MgSnF4 in C2/c by r²SCAN → gap slope with pressure -33.0 meV/GPa, calculated gap slope with log volume 2.33 eV, calculated least direct gap slope with log volume 2.14 eV, hydrostatic bulk modulus 70.6 GPa
Cs3Ta(O2)4 in I-42m by r²SCAN → gap slope with pressure 75.9 meV/GPa, calculated gap slope with log volume -2.27 eV, calculated least direct gap slope with log volume -2.46 eV, hydrostatic bulk modulus 29.9 GPa
orthorhombic SrPbO3 in Pnma by r²SCAN → gap slope with pressure 24.4 meV/GPa, calculated gap slope with log volume -3.02 eV, calculated least direct gap slope with log volume -3.02 eV, hydrostatic bulk modulus 124 GPa
Ba(O2)2 in P21/c by r²SCAN → gap slope with pressure -23.9 meV/GPa, calculated gap slope with log volume 0.67 eV, calculated least direct gap slope with log volume 0.30 eV, log moment slope with log volume 0.05, hydrostatic bulk modulus 27.8 GPa
Ba6Si2O in P21/c by r²SCAN → gap slope with pressure -48.6 meV/GPa, calculated gap slope with log volume 1.09 eV, calculated least direct gap slope with log volume 1.09 eV, hydrostatic bulk modulus 22.3 GPa
Y11Ta5O28 in Pm by r²SCAN → gap slope with pressure -5.3 meV/GPa, calculated gap slope with log volume 0.92 eV, calculated least direct gap slope with log volume 0.16 eV, hydrostatic bulk modulus 174 GPa
AgSiP in R3m by r²SCAN → gap slope with pressure -2.2 meV/GPa, calculated gap slope with log volume 0.16 eV, calculated least direct gap slope with log volume 2.10 eV, hydrostatic bulk modulus 70.0 GPa
Cu2MnTiS4 in I-42m by r²SCAN → gap slope with pressure 4.5 meV/GPa, calculated gap slope with log volume -0.35 eV, calculated least direct gap slope with log volume -0.54 eV, log moment slope with log volume 0.13, hydrostatic bulk modulus 78.6 GPa
Ba4IrO6 in R-3c by r²SCAN → gap slope with pressure -11.8 meV/GPa, calculated gap slope with log volume 1.03 eV, calculated least direct gap slope with log volume 1.04 eV, log moment slope with log volume 0.16, hydrostatic bulk modulus 87.3 GPa
Tl2Re3S6 in C2/c by r²SCAN → gap slope with pressure -43.8 meV/GPa, calculated gap slope with log volume 1.85 eV, calculated least direct gap slope with log volume 1.76 eV, hydrostatic bulk modulus 42.3 GPa
LiN3 in C2/m by r²SCAN → gap slope with pressure 10.8 meV/GPa, calculated gap slope with log volume -0.38 eV, calculated least direct gap slope with log volume 0.05 eV, hydrostatic bulk modulus 34.8 GPa; vs expt.: bulk modulus 19.1 GPa (equation of state)
AgBiSe2 in P-3m1 by r2SCAN+rVV10 → gap slope with pressure 11.2 meV/GPa, calculated gap slope with log volume -0.73 eV, calculated least direct gap slope with log volume -0.33 eV, hydrostatic bulk modulus 65.2 GPa